We ran r2SCAN meta-GGA on ScZrIn2 (P4/mmm, No. 123) and found that its log moment slope with log volume is 0.78 and its hydrostatic bulk modulus is 84.0 GPa. When AuIn5S8 (F-43m, No. 216) is calculated with r2SCAN meta-GGA, the mean phonon frequency is 183 cm-1, the Debye temperature of the mean phonon frequency is 351 K, the widest phonon gap is 0 cm-1, the zero point energy is 34.0 meV/atom and the isochoric specific heat at 298 K is 0.314 J/(g K). When interstitial hydrogen in ZnSn2O5 (Cmcm, No. 63) (defect formation energy minimized over growth conditions) is calculated with r²SCAN with HSE06 band edges, the formation energy with Fermi level in mid gap is -0.65 eV. When A15 Cr3Pt (Pm-3n) is calculated with HISS, the calculated band gap is 0.00 eV. When the (110) surface of Cu2HgGeSe3S (Cm) (ending in half a plane of Hg over Se and Cu) is calculated with r2SCAN meta-GGA, the mean surface energy is 0.38 J/m² and the mean tensile surface stress averaged over directions is 0.0 N/m. When CoVSe4 (Cm, No. 8) is calculated with r²SCAN+rVV10, the elastic constant (C46) is -17.2 GPa. When PtAg5 (P-6m2, No. 187) is calculated with r²SCAN-L, the density of states within about 0.2 eV of the Fermi level is 0.328 states/eV per atom. We ran Ziman's formula (on r²SCAN's electron-phonon coupling, with PBEsol's spin-orbit correction) on Na2ScIn3Te6 (R-3m) and found that its rise of the phonon-limited resistivity with temperature at 300 K in r2SCAN, with any correction for spin-orbit coupling is 0.342 % per K. We ran r2SCAN meta-GGA on W3Cu2 (I4/mmm, No. 139) and found that its energy of formation is 0.35 eV per atom. When PbCuAsS4 (I-4) (I-4 order with 33% unlike pairs) is calculated with r2SCAN meta-GGA, the volume is 23.5 Å³ per atom. We ran r²SCAN+rVV10 on Y2S2BrCl (Pmm2, No. 25) and found that its energy above hull is 7 meV/atom, its cohesive energy is 5.36 eV/atom and its density is 3.57 g/cm³. We ran an optimally tuned hybrid with spin-orbit coupling on beta-GeSe2 (P21/c) and found that its calculated band gap is 2.96 eV. Experiment gives it a band gap of 2.74 eV (at an unstated temperature). We ran r2SCAN meta-GGA on a neutral Ti vacancy in HfTiO4 (P-1) (Ti-rich) and found that its change of net moment is 0.0 μB. We ran r2SCAN meta-GGA on Ti2Mn3Si (P63/mmc, No. 194) and found that its states at the Fermi level is 0.60 per eV per atom. We ran HSE06+BSE on CaCl2 (R-3m) (remark: doubtful: the reference from which the result counts may be unsound) and found that its binding energy of the lowest direct exciton is 1.055 eV. We ran r²SCAN+rVV10 on Ag(111) on Zr-terminated 211 MAX-structured Zr2SnC(0001) and found that its work of separation is 2.94 J/m², its work of adhesion (at most twice the metal's surface energy) is 2.48 J/m², its contact angle is 0 degrees and its spacing is 2.53 Å.